Simulation summary

With r2SCAN, we obtain for Cs2MgFe(CN)6 in Fm-3m a maximum phonon frequency of 2199 cm⁻¹, a mean vibrational frequency of 530 cm⁻¹, a θ_D (from mean phonon frequency) of 1016 K, a widest phononic band gap of 1488 cm⁻¹, a zero-point energy (ZPE) of 98.5 meV/atom and a constant-volume specific heat capacity at 298 K of 0.563 J g⁻¹ K⁻¹.
Calculations on SrBiTeO6 in P-31c with r2SCAN (remark: has imaginary modes; may be too low, without LO-TO splitting) yield a maximum phonon frequency of 670 cm⁻¹.
Calculations on SrAg(CO3)2 in C2/c with r2SCAN (remark: has imaginary modes; may be too low, without LO-TO splitting) yield a maximum phonon frequency of 1552 cm⁻¹.
Calculations on PbTe2 in Pa-3 with r2SCAN+rVV10 yield a maximum phonon frequency of 183 cm⁻¹, a mean vibrational frequency of 76 cm⁻¹, a θ_D (from mean phonon frequency) of 146 K, a widest phononic band gap of 73 cm⁻¹, a zero-point energy (ZPE) of 14.1 meV/atom and a constant-volume specific heat capacity at 298 K of 0.159 J g⁻¹ K⁻¹.
Calculations on CaMg2MnSe4 in I4/mmm with r2SCAN yield a maximum phonon frequency of 287 cm⁻¹, a highest longitudinal-optic mode frequency at the Brillouin zone centre of 287 cm⁻¹, a mean vibrational frequency of 147 cm⁻¹, a θ_D (from mean phonon frequency) of 282 K, a widest phononic band gap of 0 cm⁻¹ and a zero-point energy (ZPE) of 27.4 meV/atom.
With r2SCAN+rVV10, we obtain for Ba2SnTe2S2 in P21/m a maximum phonon frequency of 359 cm⁻¹, a highest longitudinal-optic mode frequency at the Brillouin zone centre of 359 cm⁻¹, a mean vibrational frequency of 128 cm⁻¹, a θ_D (from mean phonon frequency) of 245 K, a widest phononic band gap of 83 cm⁻¹ and a zero-point energy (ZPE) of 23.7 meV/atom.
With r2SCAN, we obtain for RbF in Pm-3m a maximum phonon frequency of 270 cm⁻¹, a highest longitudinal-optic mode frequency at the Brillouin zone centre of 270 cm⁻¹, a mean vibrational frequency of 129 cm⁻¹, a θ_D (from mean phonon frequency) of 248 K, a widest phononic band gap of 0 cm⁻¹ and a zero-point energy (ZPE) of 24.0 meV/atom. As measured, RbF (NaCl structure, Fm-3m) has a zone-centre LO phonon of 286 cm⁻¹ (80 K, inelastic neutron scattering) and a Debye temperature of 216 K (298 K, from Debye-Waller factors, X-ray/neutron diffraction or Mossbauer).
Calculations on antifluorite Mg2Pb with r2SCAN (remark: may be too low, without LO-TO splitting) yield a maximum phonon frequency of 288 cm⁻¹.
With r2SCAN, we obtain for BaH2TeO2F4 in Pmn21 a maximum phonon frequency of 3545 cm⁻¹, a mean vibrational frequency of 542 cm⁻¹, a θ_D (from mean phonon frequency) of 1039 K, a widest phononic band gap of 2315 cm⁻¹, a zero-point energy (ZPE) of 100.7 meV/atom and a constant-volume specific heat capacity at 298 K of 0.490 J g⁻¹ K⁻¹.
Calculations on V5O12 in C2 with r2SCAN+U yield a maximum phonon frequency of 1074 cm⁻¹, a mean vibrational frequency of 410 cm⁻¹, a θ_D (from mean phonon frequency) of 787 K, a widest phononic band gap of 38 cm⁻¹, a zero-point energy (ZPE) of 76.3 meV/atom and a constant-volume specific heat capacity at 298 K of 0.680 J g⁻¹ K⁻¹.
With r2SCAN, we obtain for BaZnOSe in P3m1 a maximum phonon frequency of 592 cm⁻¹, a highest longitudinal-optic mode frequency at the Brillouin zone centre of 591 cm⁻¹, a mean vibrational frequency of 182 cm⁻¹, a θ_D (from mean phonon frequency) of 349 K, a widest phononic band gap of 130 cm⁻¹ and a zero-point energy (ZPE) of 33.8 meV/atom.
Calculations on NaMn(SCN)3·3H2O in P-3 with r2SCAN+rVV10 yield a maximum phonon frequency of 3709 cm⁻¹, a highest longitudinal-optic mode frequency at the Brillouin zone centre of 3709 cm⁻¹, a mean vibrational frequency of 790 cm⁻¹, a θ_D (from mean phonon frequency) of 1516 K, a widest phononic band gap of 1401 cm⁻¹ and a zero-point energy (ZPE) of 147.0 meV/atom.
With r2SCAN+U, we obtain for Zn2MnSbO6 in P1 a maximum phonon frequency of 727 cm⁻¹, a highest longitudinal-optic mode frequency at the Brillouin zone centre of 723 cm⁻¹, a mean vibrational frequency of 355 cm⁻¹, a θ_D (from mean phonon frequency) of 681 K, a widest phononic band gap of 11 cm⁻¹ and a zero-point energy (ZPE) of 66.0 meV/atom.
Calculations on YVF5 in C2/c with r2SCAN+U yield a maximum phonon frequency of 626 cm⁻¹, a highest longitudinal-optic mode frequency at the Brillouin zone centre of 626 cm⁻¹, a mean vibrational frequency of 263 cm⁻¹, a θ_D (from mean phonon frequency) of 505 K, a widest phononic band gap of 0 cm⁻¹ and a zero-point energy (ZPE) of 49.0 meV/atom.
Calculations on CrSbSe4 in C2/m with r2SCAN+rVV10 yield a maximum phonon frequency of 285 cm⁻¹, a mean vibrational frequency of 155 cm⁻¹, a θ_D (from mean phonon frequency) of 298 K, a widest phononic band gap of 0 cm⁻¹, a zero-point energy (ZPE) of 28.9 meV/atom and a constant-volume specific heat capacity at 298 K of 0.290 J g⁻¹ K⁻¹.
With r2SCAN, we obtain for NaP2 in C2/m a maximum phonon frequency of 504 cm⁻¹, a highest longitudinal-optic mode frequency at the Brillouin zone centre of 504 cm⁻¹, a mean vibrational frequency of 230 cm⁻¹, a θ_D (from mean phonon frequency) of 441 K, a widest phononic band gap of 143 cm⁻¹ and a zero-point energy (ZPE) of 42.7 meV/atom.
Calculations on Ba2LaTaO6 in C2/m with r2SCAN yield a maximum phonon frequency of 785 cm⁻¹.
With r2SCAN+rVV10, we obtain for Ga2Se5 in I4/m a maximum phonon frequency of 298 cm⁻¹, a mean vibrational frequency of 151 cm⁻¹, a θ_D (from mean phonon frequency) of 289 K, a widest phononic band gap of 12 cm⁻¹, a zero-point energy (ZPE) of 28.1 meV/atom and a constant-volume specific heat capacity at 298 K of 0.310 J g⁻¹ K⁻¹.
With r2SCAN, we obtain for NaZn13-type BaCu13 a maximum phonon frequency of 255 cm⁻¹, a mean vibrational frequency of 155 cm⁻¹, a θ_D (from mean phonon frequency) of 298 K, a widest phononic band gap of 13 cm⁻¹, a zero-point energy (ZPE) of 28.9 meV/atom and a constant-volume specific heat capacity at 298 K of 0.344 J g⁻¹ K⁻¹. Experimentally, it has a Debye temperature of 307 K (cubic NaZn13 type, calorimetric, low-temperature specific heat).
With r2SCAN, we obtain for Li2BeSiS4 in I-4 a maximum phonon frequency of 603 cm⁻¹, a highest longitudinal-optic mode frequency at the Brillouin zone centre of 603 cm⁻¹, a mean vibrational frequency of 322 cm⁻¹, a θ_D (from mean phonon frequency) of 617 K, a widest phononic band gap of 62 cm⁻¹ and a zero-point energy (ZPE) of 59.8 meV/atom.
Calculations on Ac2BiIrO8 in P-1 with r2SCAN yield a maximum phonon frequency of 683 cm⁻¹, a mean vibrational frequency of 314 cm⁻¹, a θ_D (from mean phonon frequency) of 602 K, a widest phononic band gap of 27 cm⁻¹, a zero-point energy (ZPE) of 58.4 meV/atom and a constant-volume specific heat capacity at 298 K of 0.244 J g⁻¹ K⁻¹.
With r2SCAN, we obtain for γ-B a maximum phonon frequency of 1186 cm⁻¹, a mean vibrational frequency of 695 cm⁻¹, a θ_D (from mean phonon frequency) of 1334 K, a widest phononic band gap of 139 cm⁻¹, a zero-point energy (ZPE) of 129.3 meV/atom and a constant-volume specific heat capacity at 298 K of 1.03 J g⁻¹ K⁻¹. Measurements on B (phase not stated) find a Debye temperature of 1250 K (mean value).
Calculations on KCrS2 in R-3m with r2SCAN yield a maximum phonon frequency of 352 cm⁻¹, a highest longitudinal-optic mode frequency at the Brillouin zone centre of 350 cm⁻¹, a mean vibrational frequency of 214 cm⁻¹, a θ_D (from mean phonon frequency) of 411 K, a widest phononic band gap of 0 cm⁻¹ and a zero-point energy (ZPE) of 39.8 meV/atom.
Calculations on GeRuS in Pmn21 with r2SCAN yield a maximum phonon frequency of 413 cm⁻¹, a mean vibrational frequency of 243 cm⁻¹, a θ_D (from mean phonon frequency) of 467 K, a widest phononic band gap of 11 cm⁻¹, a zero-point energy (ZPE) of 45.3 meV/atom and a constant-volume specific heat capacity at 298 K of 0.321 J g⁻¹ K⁻¹.